Simulation summary

At the r2SCAN+rVV10 level, monoclinic PdCrTe4 (C2/m, No. 12) shows a B0 of 44 GPa. At the r²SCAN level, SrNb6Sn6 (P6/mmm) shows a Nb quadrupolar coupling magnitude of 82.1 MHz and a position of the highest-frequency peak in the niobium NQR spectrum of 12.8 MHz. According to r2SCAN+rVV10, amorphous As50Sb10Sn10Te30 (remark: a learned potential made the glass) has a harmonic lattice specific heat CV at 500 K of 0.247 kJ/(kg K) and a harmonic lattice specific heat CV at 600 K of 0.248 kJ/(kg K). At the r²SCAN level, monoclinic Na2CuF4 (P21/c, No. 14) shows a total magnetic moment per atom of 0.00 μ_B/atom. At the r2SCAN with the coupling to phonons level, tetragonal CaGaN (P4/nmm, No. 129) shows a linear specific heat coefficient at the r2SCAN level of 1.27 mJ/(mol K²). According to r²SCAN, MgCuO2 (Cmme) (-3% uniaxial strain along [010]) has a lowest optical-branch frequency at the BZ center (negative for an imaginary mode) of 142.4 cm^-1. According to HSE, rhombohedral ordered Hg0.6Cd0.4Te (R-3m, No. 166) (remark: doubtful) has a DOS within ~0.2 eV of EF of 0.390 states/eV per atom. At the r²SCAN level, orthorhombic W2MoNiB3 (Cmcm, No. 63) (remark: metallic, and in good metals electrons carry most of the heat) shows a B/G ratio of 1.60, a speed of longitudinal sound waves of 6.98 km s⁻¹, a shear-wave speed cs of 4.07 km s⁻¹, an average acoustic velocity of 4.52 km s⁻¹, a TD of 619 K and a theoretical minimum κL of 1.8 W/m·K. According to GGA-PBEsol, hexagonal Zr3C2S (P63/mmc, No. 194) has a B0 of 194 GPa. According to r2SCAN+rVV10, cubic TiTaFeIr (F-43m, No. 216) has a total magnetic moment per atom of 0.41 μ_B/atom. According to r2SCAN shifted to the HSE06 gap, monoclinic SrB2O4 (strontium metaborate) (Cc, No. 9) has a static refractive index n(0) of 1.65, a high-frequency relative permittivity of 2.74, an index of refraction n for 589 nm light of 1.67, a Δn (long-wavelength limit) of 0.032, a refractive-index anisotropy at 589 nm of 0.032 and an Abbe number Vd of 78. In experiments on SrB2O4 (Pbcn), the refractive index is 1.66 (powder, at 589 nm, greatest principal value, grain immersion). At the r2SCAN+D3(BJ) level, trigonal TiPt2S3Se3 (P3m1, No. 156) shows a unit-cell edge length a of 3.581 angstrom, a cell length c of 16.66 angstrom, a crystallographic density Dx of 6.918 g/cm3, a mean distance to the closest neighbouring atom of 2.447 angstrom, a d_min(S–first shell) of 2.406 angstrom and a longest S–X distance (X = first-shell neighbor) of 2.434 angstrom. According to r²SCAN, monoclinic BaLa2O4 (C2/c, No. 15) has an average Bader volume of Ba of 27.5 Å³, an average Bader volume of La of 19.7 Å³ and an average Bader volume of O of 18.1 Å³. At the r²SCAN level, Ba2NF (R-3m) shows a hole effective mass mh* in the (001) plane of 3.4 m0 and a c-axis hole effective mass of 13 m0. At the r²SCAN level, Ba3Cu2Ga9 (Immm) shows an EFG tensor eigenvalue Vzz for Cu of 1.23 ×10²¹ V/m², an EFG asymmetry parameter η at the Cu site of 0.76, a Cu quadrupolar coupling magnitude of 6.52 MHz and a position of the highest-frequency peak in the copper NQR spectrum of 3.56 MHz. At the r²SCAN level, YNi3Rh2 (Cmmm) shows a shear modulus of 80.0 GPa, a Young's modulus E of 210 GPa, a Poisson ratio of 0.31, a crystallographic density Dx of 8.95 g/cm3, a bulk modulus of 183 GPa and a universal anisotropy index A^U of 0.09. According to r²SCAN, orthorhombic TiVW (Imma, No. 74) has an average Bader volume of Ti of 11.3 Å³, an average Bader volume of V of 13.3 Å³ and an average Bader volume of W of 22.9 Å³. At the r2SCAN+rVV10 level, tetragonal BaMnP (P4/nmm, No. 129) (remark: metallic, and in good metals electrons carry most of the heat) shows a B/G ratio of 1.65, a speed of longitudinal sound waves of 3.65 km s⁻¹, a shear-wave speed cs of 2.12 km s⁻¹, an average acoustic velocity of 2.35 km s⁻¹, a TD of 232 K and a theoretical minimum κL of 0.48 W/m·K. At the rVV10 level, rhombohedral ordered ScSi0.5Ge0.5Se3 (R3, No. 146) (-3% biaxial strain in the (0001) plane) shows a calculated band gap Eg of 0.79 eV. At the HSE level, a monoclinic Sr2Zr3O8(110) slab (C2/m, No. 12) (5.6 Å film) shows a calculated band gap Eg of 4.89 eV. According to r²SCAN, orthorhombic Ca2Pd7P4 (Pmn21, No. 31) has a Pd 4d orbital occupancy per atom of 9.2, an EF-referenced center of mass of the occupied Pd 4d partial DOS of -3.69 eV, a P 3p orbital occupancy per atom of 3.8 and an EF-referenced center of mass of the occupied P 3p partial DOS of -4.42 eV. At the r²SCAN level, orthorhombic Sc6Rh5Si (Cmmm, No. 65) shows a color coordinate L* of 69, a color coordinate a* of 10, a colour coordinate b* of 12 and a C* of 15. According to r²SCAN, tetragonal V2Ru3 (I4/mmm, No. 139) has a volume per atom of 13.6 Å^3/atom. At the HSE level, F(i) in amorphous Hf18.18Si18.18N18.18O45.45 (at.%) (remark: this method failed its lab check in oxides; a learned potential made the glass; the carrier often lies away from the defect) shows a std. dev. of the 0/-1 charge transition level (above VBM, over sites) of 0.19 eV. At the r²SCAN level, Zn3Ga4Al (R-3m) shows an unscreened free-electron (Drude) plasma energy of 10.38 eV, a minimum unscreened ħω_p over polarizations of 10.22 eV, an energy of the lowest-lying plasmon of 13.46 eV, a −Re(ε)/Im(ε) at a wavelength of 633 nm of 1.6, a solar absorptance αs (opaque) of 11 % and a daylight transmittance of a 10 nm film of 10 %. At the PET-OMAD-S (machine-learned potential) level, half-Heusler VCoSn (F-43m, No. 216) (remark: without LO-TO splitting) shows a highest-frequency Γ mode without LO–TO splitting of 271 cm^-1. At the r²SCAN level, trigonal FrAl(SO4)2 (P-3, No. 147) shows an EFG tensor eigenvalue Vzz for Fr of 3.91 ×10²¹ V/m², an EFG asymmetry parameter η at the Fr site of 0.00, an EFG tensor eigenvalue Vzz for Al of 0.164 ×10²¹ V/m², an EFG asymmetry parameter η at the Al site of 0.00, an Al quadrupolar coupling magnitude of 0.581 MHz and a position of the highest-frequency peak in the aluminum NQR spectrum of 0.174 MHz. At the r²SCAN level, CaFeBN (P4/nmm) shows a density of states at the Fermi energy of 0.29 per eV per atom. According to r2SCAN+rVV10, Rb4AuBrCl2 (I4/mmm) has an average Bader charge of Rb of 0.83 e, an average Bader charge of Au of -0.78 e, an average Bader charge of Br of -0.82 e and an average Bader charge of Cl of -0.86 e. According to r2SCAN with HSE06 band edges, a TiSi/Si(111) Schottky junction, with Se segregated at the interface (remark: this method failed its lab check) has an n-type barrier height of 0.31 eV and a p-type barrier height of 0.81 eV. At the HSE level, Ca2MnAlO5 (Ima2) shows a minimum electron effective mass m*e,min over all directions of 0.24 m0, a m*_DOS (electrons) of 0.85 m0, a conduction-band effective DOS at room temperature of 2e+19 per cm³, a hole effective mass mp* of 1.2 m0, a smallest eigenvalue of the hole effective mass tensor of 0.51 m0 and a maximum hole effective mass over all directions of 3.4 m0. According to r²SCAN, Hf3Ni2Si3 (Cmcm) has an average interband ε₂ between 800 and 2500 nm of 27.